Simulation summary

[PBEsol ΔSCF, scaled to measurement] NaLiCa2Lu2Si2O8F4 in P2_1: estimated lowest 4f→5d absorption energy of Ce³⁺ = 3.78 eV
[r2SCAN+rVV10 with HSE06 band edges] 2D heterostructure BiITe/PtTeS: conduction band offset E_c(BiITe) − E_c(PtTeS) = 0.403 eV
[DFT-HSE06] Ca3Ag2Sn2As4 in P-3m1: calculated energy band gap = 0.00 eV
[DFT-HSE06] Fr2AsOF5 in I4mm, (100) slab, 12.7 Å slab: valence band maximum below the vacuum level = 6.86 eV